According to r²SCAN+rVV10, P-3m1 MgCl2(0001) on F-43m GaP(110) has a work of separation of 0.160 J/m², a shortest distance across of 3.43 Å and an interface dipole of -0.0723 eV.
At the r²SCAN with HSE06 band edges level, the point defect O_i in gallium sesquioxide [Pbcn] shows a transition level above valence band (+2/+1) of 1.08 eV, a transition level below conduction band (+2/+1) of 3.22 eV, a transition level above valence band (+1/0) of 1.24 eV, a transition level below conduction band (+1/0) of 3.05 eV, a transition level above valence band (0/-2) of 3.43 eV and a transition level below conduction band (0/-2) of 0.86 eV.
According to DFT-r2SCAN, a (100)-oriented surface of malayaite (SnCaSiO5) (terminated by O over O and CaSnSiO) has an outer atoms move out from slab middle (O) of -0.17 Å.
According to DFT-r2SCAN, Li2ZnRhF8 [Cmmm] has a quadrupole coupling size (Zn) of 30.8 MHz, a highest NQR line (Zn) of 8.86 MHz, a field gradient Vzz (Rh) of -20.2 ×10²¹ V/m² and a field gradient's asymmetry (Rh) of 0.37.
According to DFT-r2SCAN, Al8Fe4Gd [I4/mmm] has a bulk modulus of 118 GPa.
According to DFT-PBEsol, Pb2HfGeO8 [Cmm2] has a lowest optical phonon at the zone centre (negative if imaginary) of 63.93 cm⁻¹.
At the r²SCAN+rVV10 level, CdBeTe2 [Pmc21] shows an electron density of states mass of 0.52 m_e, an effective density of conduction states at 300 K of 9.4e+18 per cm³, a distance to the next conduction band of 0.13 eV, a hole mass of 0.46 m_e, a hole density of states mass of 0.67 m_e and an effective density of valence states at 300 K of 1.4e+19 per cm³.
At the DFT-r2SCAN level, the (110) surface of alpha′-Ag3In [Pm-3m] (ending in AgIn over 2 Ag and, on the other side, ending in 2 Ag over AgIn) shows a mean surface energy of 0.92 J/m² and a mean tensile surface stress averaged over directions of 0.9 N/m.
At the DFT-r2SCAN level, RuCaGe2 [P2_1/m] shows an elastic constant (C44) of 44.3 GPa, an elastic constant (C55) of 26.4 GPa, an elastic constant (C66) of 37.7 GPa, an elastic constant (C15) of -5.1 GPa, an elastic constant (C25) of 6.4 GPa and an elastic constant (C35) of -6.5 GPa.
At the DFT-r2SCAN level, GaBa3O4F [I4/mcm] shows a rms displacement at 298 K (Ba, c) of 0.095 Å, a rms displacement at 298 K (Ba, perpendicular to c) of 0.102 Å, a rms displacement at 298 K (Ga, c) of 0.064 Å, a rms displacement at 298 K (Ga, perpendicular to c) of 0.082 Å, a rms displacement at 298 K (O, c) of 0.096 Å and a rms displacement at 298 K (O, perpendicular to c) of 0.131 Å.
According to DFT (LDA), AlIr2Nb [Fm-3m] has a lowest optical phonon at the zone centre (negative if imaginary) of -123.7 cm⁻¹.
At the r²SCAN+rVV10 level, caesium tetrachlorogallate [Pnma] shows a density of 3.04 g/cm³, an energy above competing phases of -73 meV/atom and a cohesive energy of 3.36 eV/atom.
At the DFT-r2SCAN level, Rh2Y7Te2 [Imm2] shows a resistivity times mean free path along worst axis of 111 ×10⁻¹⁶ Ω m².
At the DFT-r2SCAN level, CrV2Ti [Immm] shows a formation energy of 0.05 eV per atom.
According to r²SCAN+rVV10, SbSe2 [Cmcm] has an interband ε2 (3 eV) of 21 and an interband ε2 (5 eV) of 4.7.
According to DFT-HSE06, the point defect Cu_i^× in Ca2LiNTe [P4/mmm] (30-atom cell, from the pure elements) (remark: doubtful: it includes the strain energy of another functional's geometry) has a formation energy of 2.53 eV.
According to r²SCAN+U, WMnSr2O6 [C2/m] has a net magnetic moment of 0.00 μB per atom.
At the r²SCAN+rVV10 level, C20H14N6PdS4 [P-1] shows a formation energy of 0.09 eV per atom.
At the BEEF-vdW level, Ni2UB2C [I4/mmm] (+1.5% uniaxial strain along [110]) shows a net magnetic moment of 0.00 μB per atom.
At the DFT-r2SCAN level, the (10-11) surface of CoPt2O6 [P-31m] (12.0 Å film) shows a surface energy of 1.22 J/m².
According to DFT-r2SCAN, Ga16AuSr7Te16Se16 [P2] has a formation energy of -0.95 eV per atom.
At the DFT-r2SCAN level, PtY2B10 [Pbam] shows an interband ε2 (3 eV) of 9.8 and an interband ε2 (5 eV) of 7.7.
According to DFT-r2SCAN, Rh2Ni6Mn [C2/m] has an elastic constant (C11) of 288 GPa, an elastic constant (C12) of 172 GPa, an elastic constant (C13) of 153 GPa, an elastic constant (C22) of 254 GPa, an elastic constant (C23) of 152 GPa and an elastic constant (C33) of 263 GPa.
At the r²SCAN+rVV10 with HSE06 band edges level, the point defect V_Zn in ordered ZnTe0.5Se0.5 [R3m] (site 3a at 0 0 0.49, in the growth that favours it most) shows a formation energy with Fermi level in mid gap of 0.82 eV.
According to MS2, SnHfO4 [P-4m2] (at 3 GPa) has a volume of 11.0 Å³ per atom.
According to MS2, TlIF6 [R-3m] has a formation energy of -1.56 eV per atom.
At the r²SCAN+rVV10 level, NaCsS [P4/nmm] shows a net magnetic moment of 0.00 μB per atom.
According to r²SCAN+rVV10, GdNaCl4 [P-1] has a highest phonon frequency of 301 cm-1, a highest longitudinal phonon frequency at gamma of 301 cm-1, a mean phonon frequency of 150 cm-1, a Debye temperature of the mean phonon frequency of 288 K, a widest phonon gap of 0 cm-1 and a zero point energy of 27.9 meV/atom.
At the DFT-r2SCAN level, TiTl2Ge3O9 [P6_3/m] shows a field gradient Vzz (Tl) of 11.4 ×10²¹ V/m², a field gradient's asymmetry (Tl) of 0.00, a field gradient Vzz (Ti) of -1.07 ×10²¹ V/m², a field gradient's asymmetry (Ti) of 0.00, a quadrupole coupling size (Ti) of 6.38 MHz and a highest NQR line (Ti) of 1.37 MHz.
At the r²SCAN and r²SCAN+rVV10 level, ZrSeS2 [P2_1/m] shows a static dielectric constant of 10.7.
In experiments on Ni3(PO4)2 (P21/c), the volume is 10.65 Å³/atom (diffraction). According to r²SCAN+U, sarcopside-type trinickel bis(orthophosphate) [P2_1/c] has a volume of 10.7 Å³ per atom.
At the r²SCAN+U level, BaMo3B4O12 [C2] shows a hole mass (at 4° from a) of 16 m_e, a hole mass (along b) of 34 m_e and a hole mass (at 4° from the normal to the ab plane) of 47 m_e.